According to r2SCAN meta-GGA, the scandium oxide(0001) surface [#164] (11.1 Å thin film) has a conduction band minimum below the vacuum level of 2.97 eV.
According to DFT (PBE), NiCr2O4 [Fd-3m] has a largest local moment of 2.29 Bohr magnetons, a μ_0M_s of 0.64 T, a Fermi-level spin polarization magnitude of 100 % and a ferromagnetic stabilization energy relative to the lowest competing magnetic order of -184 meV per magnetic atom. Measurements on it find a saturation moment per atom of 0.043 μB (spinel). Measurements on NiCr2O4 (Fddd) find an ordered moment of 1.83 μB (for Ni, 2 K, neutron powder diffraction).
At the DFT (PBEsol) level, ordered Sc0.25Ga0.5Al0.25N [#111] shows an a-axis lattice constant of 4.579 Å and a c-axis lattice parameter of 4.516 Å.
According to r2SCAN+rVV10, germanium difluoride [#60] has a mean atomic volume of 15.3 Å^3/atom. As measured, GeF2 (P212121) has a volume of 16.73 Å³/atom (diffraction).
According to r2SCAN+U, MnGeF8 [#15] (remark: the magnetic order is undecided) has a largest local moment of 2.37 Bohr magnetons, a μ_0M_s of 0.00 T and a ferromagnetic stabilization energy relative to the lowest competing magnetic order of 0.0 meV per magnetic atom.
At the DFT (PBE) level, KTa3N5 [Cmcm] shows a net magnetic moment μ of 0.00 μB per atom.
At the r2SCAN+D4 level, PtCOCl2 [#2] shows a density ρ of 4.48 g/cm^3 and an E_hull (compound itself excluded from the hull) of 53 meV per atom.
According to DFT (PBEsol), titanium phosphide [#194] has a phonon-limited basal-plane resistivity at 300 K of 21.82 μΩ·cm, a c-axis resistivity due to electron-phonon scattering at 300 K of 27.18 μΩ·cm, an e-ph coupling constant of 0.164 and an average distance an electron travels between collisions at 300 K of 10.37 nm.
At the HSE06 hybrid DFT level, cesium hexafluorotantalate [#148] shows a mean atomic volume of 20.1 Å^3/atom.
At the r2SCAN meta-GGA level, Y2Ir2Sn [#127] shows a formation energy from the elements of -0.76 eV/atom.
According to HSE06 hybrid DFT, Na2NiP2 [#63] has a calculated direct band gap of 1.24 eV.
At the r2SCAN meta-GGA level, ZnBe5N4 [#164] shows a density ρ of 3.67 g/cm^3, an E_hull (compound itself excluded from the hull) of 78 meV per atom and a crystal binding energy relative to isolated atoms of 4.91 eV/atom.
According to r2SCAN meta-GGA, rock-salt barium oxide has a calculated direct band gap of 2.38 eV. In the lab, BaO (Fm-3m) shows a smallest direct gap of 3.98 eV (NaCl type, single crystal, 2 K, direct gap at X point).
At the MACE-MPA-0 (machine-learned potential) level, L12 TaCo3 [#221] shows a lowest zone-centre optic mode frequency (negative when imaginary) of 140.7 cm-1.
According to DFT (PBEsol), Ga2NbSbO8 [#8] (using the Al2NbSbO8 cell parameters) has an ε(0) of 14.7.
According to HSE06 hybrid DFT, ordered Hf0.5Ti0.5Cl2 [#59] has a calculated direct band gap of 1.33 eV.